| Crystal | Symmetry | Case | Functional | Remark | Result | measured |
|---|---|---|---|---|---|---|
| Ba-Mg-Al compound BaMg10Al2 | Fmmm | - | DFT (r2SCAN) | - | calculated band gap 0.0 eV | - |
| MgV2O5 (magnesium vanadium oxide) | Cmcm | Mg 2p3/2 core level | hybrid DFT (HSE06) | - | binding energy from the valence band top 48.28 eV | - |
| Zr-Fe-Al compound ZrFe4Al8 | I4/mmm | (101) surface plane, terminated by Al over ZrFe2Al2 | DFT (r2SCAN) | - | work function 4.2 eV | - |
| Sr2Zn2Sb3 | C2/m | Sb 3d5/2 core level | hybrid DFT (HSE06) | - | binding energy from the valence band top 524.92 eV | - |
| C10H8N2O3S | P-1 | - | r²SCAN+rVV10 | - | energy above hull 236 meV/atom; cohesive energy 5.11 eV/atom; density 1.74 g/cm³ | - |
| Sm-Pd-Hg compound SmPdHg | P-62m | - | DFT (r2SCAN) | - | interband ε2 (0.5 eV) 83; interband ε2 (0.75 eV) 60; interband ε2 (1 eV) 33; interband ε2 (1.25 eV) 23; interband ε2 (1.5 eV) 15; interband ε2 (2 eV) 15 | - |
| V5Mn4C3 (vanadium manganese carbide) | I4/mmm | - | DFT (r2SCAN) | - | density 6.31 g/cm³; energy above competing phases 62 meV/atom; cohesive energy 5.28 eV/atom; states at Fermi level 0.54 per eV per atom | - |
| CoV2O6 | C2/c | - | r²SCAN+U | - | Curie temperature 3.1 K; mean field temperature 5.5 K; Curie Weiss temperature 5.5 K; magnon bandwidth 2.1 meV; spin wave stiffness 2.3 meV Å²; exchange stiffness 0.02 pJ/m | - |
| L12 LuPd3 | - | - | DFT (r2SCAN) | - | volume 17 Å³ per atom | volume 16.43 Å³/atom (diffraction) |
| CaNi2RhB (calcium nickel rhodium boride) | P4/mmm | - | DFT (r2SCAN) | - | bulk modulus 151 GPa | - |
| C8H7ClO | P212121 | - | r²SCAN+rVV10 | - | mean Bader charge (C) 0.11 e; mean Bader charge (H) 0.08 e; mean Bader charge (O) -1.20 e; mean Bader charge (Cl) -0.24 e | - |
| NaAlSiSe4 | I-4 | - | PET-OMat-S (machine-learned potential) | - | shear modulus (Hill average) 10.51 GPa; Young's modulus (Hill average) 27.12 GPa; elastic constant C11 42.10 GPa; elastic constant C12 9.68 GPa; elastic constant C13 17.40 GPa; elastic constant C33 24.16 GPa | - |
| Sc2Zn | Cmcm | - | DFT (r2SCAN) | - | net magnetic moment 0.0 μB per atom | - |
| HgCdAsBr | Pmma | - | r²SCAN+rVV10 | - | elastic constant (C11) 52.8 GPa; elastic constant (C12) 35.3 GPa; elastic constant (C13) 17.5 GPa; elastic constant (C22) 64.7 GPa; elastic constant (C23) 17.6 GPa; elastic constant (C33) 23.7 GPa | - |
| amorphous silicon aluminum phosphorus oxide (Al/(Si+Al+P) = 0.32, P/(Si+Al+P) = 0.23) | - | - | r²SCAN+rVV10 | a learned potential made the glass; this method failed its lab check; its conductivities tend to be low | Allen-Feldman thermal conductivity (100 K) 0.447 W/(m K); Allen-Feldman thermal conductivity (150 K) 0.616 W/(m K); Allen-Feldman thermal conductivity (200 K) 0.734 W/(m K); Allen-Feldman thermal conductivity (250 K) 0.820 W/(m K); Allen-Feldman thermal conductivity (400 K) 0.976 W/(m K); Allen-Feldman thermal conductivity (500 K) 1.03 W/(m K) | - |
| Pnnm NiSb2(110) on Im-3m Ta(110) | - | - | r²SCAN+rVV10 | - | work of separation 3.39 J/m²; shortest distance across 2.60 Å; contact potential -0.215 eV | - |
| R-3m Sb(0001) on P63mc CdSe(0001)A | - | - | r²SCAN+rVV10 | - | shortest distance across 3.05 Å; interface dipole -0.56 eV | - |
| V3CP | Cmcm | - | DFT (r2SCAN) | - | unscreened plasma energy of free electrons 3.69 eV; least unscreened plasma energy over polarisations 2.83 eV; plasmonic quality −ε1/ε2 at 633 nm 0.11; sunlight absorbed by an opaque piece 40 %; daylight through a 10 nm film 22 %; mean interband ε2 from 800 to 2500 nm 47 | - |
| La5AlS4 (lanthanum aluminum sulfide) | I4/m | - | r²SCAN+rVV10 | - | formation energy -2.0 eV per atom | - |
| Ru-Cu-Al compound RuCu2Al6 | P-3m1 | (11-20) surface plane, 8.1 Å film | DFT-PBEsol | - | density of states within about 0.2 eV of the Fermi level 0.465 states/eV per atom | - |
| LaCu2Al4Si (lanthanum copper aluminum silicide) | Pmm2 | - | DFT (r2SCAN) | - | formation energy -0.4 eV per atom | - |
| Hf5Sn3/α-Ga2O3(0001) contact | - | - | DFT (r2SCAN) | - | interface energy -4.18 J/m² | - |
| MgGaRhO4 (magnesium gallium rhodium oxide) | P4122 | - | hybrid DFT (HSE06) | - | calculated band gap 3.7 eV | - |
| AuAs2 (gold arsenide) | Pa-3 | - | DFT (r2SCAN) | - | nearest neighbours (As–As) 2.44 Å; nearest neighbours (Au–As) 2.62 Å | - |
| V2CoRhGe2 (vanadium cobalt rhodium germanide) | Pm | - | DFT (r2SCAN) | - | hole mass (along b) 1.5 m_e; hole mass (at 4° from a) 1.9 m_e; hole mass (at 4° from the normal to the ab plane) 4.1 m_e | - |
| RbCaCdCl5 (rubidium calcium cadmium chloride) | C2/c | - | r²SCAN+rVV10 | - | energy above hull 60 meV/atom; cohesive energy 3.50 eV/atom; density 2.81 g/cm³ | - |
| Sc-Mg-Zr compound Sc2Mg3Zr3 | Amm2 | - | DFT (r2SCAN) | - | resistivity times mean free path along worst axis 62.9 ×10⁻¹⁶ Ω m² | - |
| Zr-Fe-Ga compound ZrFeGa | Imma | - | DFT (r2SCAN) | - | states at the Fermi level per eV per atom of its element (Zr 4d) 0.74; states at the Fermi level per eV per atom of its element (Fe 3d) 0.70; states at the Fermi level per eV per atom of its element (Ga 4s) 0.027; states at the Fermi level per eV per atom of its element (Ga 4p) 0.18 | - |
| TaFeP (tantalum iron phosphide) | Pnma | - | r²SCAN with spin–orbit coupling | The undoped crystal's own electrons and holes change the coefficient by 10 μV/K or more up to 10²¹ per cm³ at 300 K, up to 10²¹ at 600 K and up to 10²¹ at 900 K, and the second set's often at heavier doping and lower temperature too. Those values, of which some even have their sign reversed, hang on the overlap, and on giving electrons and holes the same relaxation time. r2SCAN can close a real gap. HSE06 gives these bands no gap | undoped conductivity over relaxation time (a, 300 K) 50 ×10¹⁸ per Ω m s; undoped conductivity over relaxation time (a, 600 K) 49 ×10¹⁸ per Ω m s; undoped conductivity over relaxation time (a, 900 K) 48 ×10¹⁸ per Ω m s; undoped conductivity over relaxation time (b, 300 K) 84 ×10¹⁸ per Ω m s; undoped conductivity over relaxation time (b, 600 K) 85 ×10¹⁸ per Ω m s; undoped conductivity over relaxation time (b, 900 K) 89 ×10¹⁸ per Ω m s | - |
| YbCuGa3 | C2/m | - | DFT (r2SCAN) | - | calculated band gap with spin-orbit coupling 0.00 eV | - |
| CrSnF4 | I41md | - | r²SCAN+U | - | other spins edge below the valence band top 1.83 eV; other spins edge above the conduction band bottom 0.73 eV | - |
| SbSO | I4/mmm | +1% uniaxial strain along [110] | DFT (r2SCAN) | - | lowest optical phonon at the zone centre (negative if imaginary) -120.9 cm⁻¹ | - |